Computed values

Compound & Space group & Case & Method & Remark & Result & measured \\
\hline
Li$_{3}$PSeS$_{3}$ & Cm, No. 8 & - & DFT (PBE) & doubtful & CBM effective mass 1.18 m₀ & - \\
rock-salt BaS & Fm-3m & -1.5% biaxial strain in the (111) plane & DFT (PBEsol) & - & atomic volume 31.4 Å^3/atom & unstrained BaS (Fm-3m): volume = 32.58 Å³/atom (diffraction) \\
Li3CrF6 & P-4n2 & - & PBEsol+DMFT at 600 K & - & minimum of the magnetic-ion character at the VBM and at the CBM (DMFT, 0 if gapless or if the gap is set by a wide band) 86 %; DMFT lasting moment m averaged over the Cr sites 2.9 μB & - \\
double perovskite Cs$_{2}$BiInBr$_{6}$ & Fm$\bar{3}$m, No. 225 & - & r2SCAN+rVV10 & - & atomic volume 39.7 Å^3/atom & - \\
LaIr & Cmcm, No. 63 & - & r2SCAN+rVV10 & - & atomic volume 23.6 Å^3/atom & - \\
Ta$_{3}$Au & Fm$\bar{3}$m, No. 225 & - & EAM (force field) & - & alloy formation energy referenced to the Im$\bar{3}$m phases of tantalum and gold 348.2 meV/atom & - \\
Cr$_{3}$TeO$_{8}$ & Immm, No. 71 & - & r2SCAN+U & - & net spin moment 0.00 μB per atom & - \\
RbNaSeO$_{3}$ & P$\bar{3}$m1, No. 164 & - & hybrid DFT (HSE06) & - & computed bandgap 5.58 eV & - \\
La2BeO4 & Pnma & - & DFT (r2SCAN) & - & optical dielectric constant calculated with r2SCAN 3.86 & - \\
RbLiTiO$_{3}$ & Cmcm, No. 63 & - & DFT (PBEsol) & - & static ε$_{r}$ 13.8 & - \\
LuBi2O4Cl & P4/mmm & - & PET-OMAD-S (machine-learned potential) & - & c$_{44}$ 23.25 GPa; polycrystalline Poisson's ratio ν (Hill average) 0.234; isotropic aggregate V$_{P}$ 3.896 km/s; polycrystalline shear wave velocity 2.294 km/s; θ$_{D}$ from the mean sound velocity 298.3 K & - \\
Rb$_{2}$PtSe$_{2}$ & Immm, No. 71 & - & DFT (PBEsol) & - & ρ$_{calc}$ 6.072 g/cc; mean nearest-neighbour (NN) spacing 2.868 Å; a-axis lattice constant 3.788 Å; b 7.486 Å; c lattice constant 10.11 Å; mean distance between the selenium site and the 2 closest atoms 2.480 Å & - \\
Ba$_{3}$Al$_{2}$F$_{12}$ & Pnnm, No. 58 & - & DFT (r2SCAN) & - & atomic volume 14.0 Å^3/atom & volume = 14.12 Å³/atom (diffraction) \\
RuOs$_{3}$Si$_{4}$ & R3, No. 146 & gap: HSE06, wavelength: 589, thickness: 500 & r2SCAN with independent particles and HSE06's gap & - & high-frequency dielectric constant ε$_{∞}$ in the independent-particle approximation 20.19 & - \\
K2MnCl5 & P4/mmm & transition: Néel & r2SCAN+U fit to orders, mean field & - & mean-field Néel temperature T_N from energy mapping 211 K & - \\
TmIrSn & P$\bar{6}$2m, No. 189 & - & DFT (r2SCAN) & - & enthalpy of formation -0.93 eV/atom & - \\
ZnHg$_{3}$Se$_{4}$ & P$\bar{4}$3m, No. 215 & - & DFT (PBE) & - & atomic volume 28.8 Å^3/atom & - \\
KOH·H$_{2}$O & P2$_{1}$, No. 4 & - & HSE06+D3 & - & atomic volume 10.2 Å^3/atom & - \\
HfMo$_{2}$N & P4/nmm, No. 129 & - & DFT (r2SCAN) & - & net spin moment 0.00 μB per atom & - \\
Li$_{2}$NiRhB & Cm, No. 8 & - & DFT (r2SCAN) & - & ρ$_{calc}$ 4.83 g/cc; E$_{hull}$ (compound itself excluded from the hull) 59 meV/atom; cohesive energy of the solid 4.16 eV/atom; density of states at the Fermi energy 0.37 per eV per atom & - \\
BaMg$_{4}$Hg$_{5}$ & R$\bar{3}$m, No. 166 & - & r2SCAN+rVV10, from the optical spectrum & - & free-carrier plasma energy 4.94 eV & - \\
ZrVC$_{2}$ & R$\bar{3}$m, No. 166 & - & DFT (PBE) & - & computed bandgap 0.00 eV & - \\
cubic K$_{3}$Sb & Fm$\bar{3}$m, No. 225 & - & r2SCAN+D3(BJ) & - & computed smallest valence-to-conduction band gap at the same k-point 1.332 eV & band gap = 1.4 eV (cubic, p-type photocathode) \\
Ga$_{3}$Sb$_{2}$H$_{3}$ & P2$_{1}$, No. 4 & - & r2SCAN+D4 & - & atomic volume 19.1 Å^3/atom & - \\